Calculated properties

r²SCAN+U predicts that CsHgCoF6 [I-4m2, #119] has a highest magnetic moment on any atom of 3.09 μB, a net magnetization of 0.00 T and an E(lowest non-FM order) − E(FM) of -23 meV per magnetic atom.

PBE predicts that CuSbF7 [Imma, #74] has a highest magnetic moment on any atom of 0.65 μB and a net magnetization of 0.00 T.

PBE gives V2Ni2Al [I4/mmm] a highest magnetic moment on any atom of 0.18 μB, a net magnetization of 0.08 T, a magnitude of the spin polarization at the Fermi level of 38 % and an E(lowest non-FM order) − E(FM) of 0.0 meV per magnetic atom.

r²SCAN+U predicts that TiVF6 [R-3, #148] has a highest magnetic moment on any atom of 2.11 μB, a net magnetization of 0.32 T and an E(lowest non-FM order) − E(FM) of 9 meV per magnetic atom.

r2SCAN gives UIr3 [Pm-3m, #221] (remark: the magnetic order is undecided) a highest magnetic moment on any atom of 0.79 μB, a net magnetization of 0.09 T, a magnitude of the spin polarization at the Fermi level of 45 % and an E(lowest non-FM order) − E(FM) of 2 meV per magnetic atom.

r2SCAN predicts that AgRuF7 [Cm, #8] has a highest magnetic moment on any atom of 1.54 μB, a net magnetization of 0.00 T and an E(lowest non-FM order) − E(FM) of -2 meV per magnetic atom.

r2SCAN predicts that Li3Cr3Te4I4 [R3m] (remark: the magnetic order is undecided) has a highest magnetic moment on any atom of 3.25 μB, a net magnetization of 0.26 T and an E(lowest non-FM order) − E(FM) of 0.2 meV per magnetic atom.

r2SCAN predicts that TaWB2O8 [I-4m2, #119] has a highest magnetic moment on any atom of 0.48 μB, a net magnetization of 0.00 T and an E(lowest non-FM order) − E(FM) of -12 meV per magnetic atom.

r²SCAN+rVV10 predicts that K2OsBr4F2 [I4/mmm] has a highest magnetic moment on any atom of 0.95 μB, a net magnetization of 0.00 T and an E(lowest non-FM order) − E(FM) of -6 meV per magnetic atom.

r²SCAN+rVV10 gives RbRuIF5 [P21/m] a highest magnetic moment on any atom of 1.29 μB, a net magnetization of 0.00 T and an E(lowest non-FM order) − E(FM) of -21 meV per magnetic atom.

r²SCAN+U gives RbCuFeF7 [Cm, #8] a highest magnetic moment on any atom of 3.97 μB, a net magnetization of 0.00 T and an E(lowest non-FM order) − E(FM) of -104 meV per magnetic atom.

r2SCAN predicts that LuCr2Si2 [I4/mmm] has a highest magnetic moment on any atom of 2.73 μB, a net magnetization of 0.00 T, a magnitude of the spin polarization at the Fermi level of 0.0 % and an E(lowest non-FM order) − E(FM) of -349 meV per magnetic atom.

r2SCAN predicts that Cd2NiO4 [Fd-3m, #227] (remark: the magnetic order is undecided) has a highest magnetic moment on any atom of 1.97 μB, a net magnetization of 0.53 T, a magnitude of the spin polarization at the Fermi level of 100 % and an E(lowest non-FM order) − E(FM) of 0.0 meV per magnetic atom.

r²SCAN+U predicts that MnFe2F6 [P42/mnm] has a highest magnetic moment on any atom of 4.22 μB, a net magnetization of 0.00 T and an E(lowest non-FM order) − E(FM) of -21 meV per magnetic atom.

r²SCAN+U gives NiMoO4 [I41md, #109] a highest magnetic moment on any atom of 1.67 μB, a net magnetization of 0.36 T and an E(lowest non-FM order) − E(FM) of 1.2 meV per magnetic atom. Experiment gives NiMoO4 (C2/m) an ordered moment of 1.45 μB (for Ni, 1.5 K, neutron powder diffraction).

r2SCAN gives Hf5TaGa4 [P4/m, #83] a highest magnetic moment on any atom of 0.10 μB, a net magnetization of 0.03 T, a magnitude of the spin polarization at the Fermi level of 5 % and an E(lowest non-FM order) − E(FM) of 1.6 meV per magnetic atom.